formula & symmetry & case & measured & functional & remark & result \\
\hline
molybdenum niobium silicide (MoNbSi) & P3m1 & in the unit cell of TaNbSi & - & PBEsol & - & product of resistivity and electron mean free path in the ab plane 8.267 10⁻¹⁶ Ω m²; (ρλ)_c 8.812 10⁻¹⁶ Ω m² \\
La$_{2}$SeI$_{4}$ & C2/m & - & - & r2SCAN & - & r2SCAN electronic dielectric constant 6.07 \\
chromium sulfide (Cr$_{2}$S$_{3}$) & Pbcn & - & Cr2S3 (β, R-3): ordered moment 1.36 μB (for Cr, 4.2 K, Cr II site) & r2SCAN & - & maximum local magnetic moment 2.79 Bohr magnetons; magnetization 0.84 T; magnetic energy difference ΔE = E$_{other}$ − E$_{FM}$ (lowest-energy other order) 33.3 meV per magnetic atom \\
zincblende AlP & - & -1% [111] uniaxial strain & - & PET-OMAD-S (machine-learned potential) & - & total energy per atom referenced to zero strain 0.866 meV/atom; axial stress under uniaxial loading (tensile positive) -1.360 GPa \\
NaPF$_{6}$ & P-31c & - & NaPF6 (Fm-3m): density 2.369 g/cm³ (298 K) & r2SCAN & - & volumetric mass density 2.83 g/cm³; decomposition energy ΔE$_{d}$ (compound minus competing phases) -124 meV/atom; atomization energy per atom 4.17 eV atom⁻¹ \\
titanium gallium aluminum germanide (TiGaAlGe) & I-4m2 & - & - & r2SCAN & - & B$_{0}$ 116 GPa \\
AlB2-type TiB$_{2}$ & - & - & volume 8.55 Å³/atom (diffraction) & r2SCAN & - & cell volume per atom 8.5 Å^3/atom \\
Mg-Hg-Zn compound MgHgZn & P6$_{3}$/mmc & - & - & r2SCAN & - & formation energy -0.11 eV atom⁻¹ \\
NaCl-type CdSe & - & - & CdSe (hexagonal, P63mc): formation enthalpy -144.8 kJ/mol (298 K) & PBE & doubtful: it includes the strain energy of another functional's geometry & formation energy -0.47 eV atom⁻¹ \\
La2Pt3Pb2Bi2 & P-4m2 & - & - & r2SCAN+rVV10 & - & cell volume per atom 26.8 Å^3/atom \\
copper chloride (CuCl$_{2}$) & P2$_{1}$/c & - & CuCl2 (monoclinic layered, C2/m): ordered moment 0.5 μB (for Cu, 2 K, neutron powder diffraction) & r2SCAN & - & maximum local magnetic moment 0.49 Bohr magnetons; magnetization 0.00 T; magnetic energy difference ΔE = E$_{other}$ − E$_{FM}$ (lowest-energy other order) -58 meV per magnetic atom \\
Ca-Pt-Zn compound CaPtZn & Pnma & (101) surface & - & r2SCAN & - & E$_{surf}$ 0.92 J/m² \\